DFT results

Within PBEsol+DMFT, Mg2CoZn3 in R-3m is found to have a linear specific heat coefficient γ of 9.870 mJ/(mol K²). Cd4Co in I4/m, no. 87 was studied in PBEsol+DMFT, where its linear specific heat coefficient γ equals 7.425 mJ/(mol K²). TiV in Imma, no. 74 was studied in PBEsol+DMFT, where its linear specific heat coefficient γ equals 10.552 mJ/(mol K²). When Ti0.5V0.5 (alloy, bcc, Im-3m) is measured, the Sommerfeld coefficient is 10.5 mJ/(mol K²). Ta2VFe3 in P63/mmc, no. 194 was studied in PBEsol+DMFT, where its linear specific heat coefficient γ equals 29.532 mJ/(mol K²). Within PBEsol+DMFT, Sr3Ru2O7 in I4/mmm (-2% biaxial strain in the (110) plane) is found to have a linear specific heat coefficient γ of 67.97 mJ/(mol K²). Experiment gives unstrained Sr3Ru2O7 (Ccce) a Sommerfeld coefficient of 220 mJ/(mol K²) (by heat capacity). CoCu7 in P-6m2, no. 187 was studied in PBEsol+DMFT, where its linear specific heat coefficient γ equals 35.600 mJ/(mol K²). Within PBEsol+DMFT, HfPdSi in P-62m is found to have a linear specific heat coefficient γ of 2.292 mJ/(mol K²). WVO4 in I41md, no. 109 was studied in PBEsol+DMFT, where its linear specific heat coefficient γ equals 9.996 mJ/(mol K²).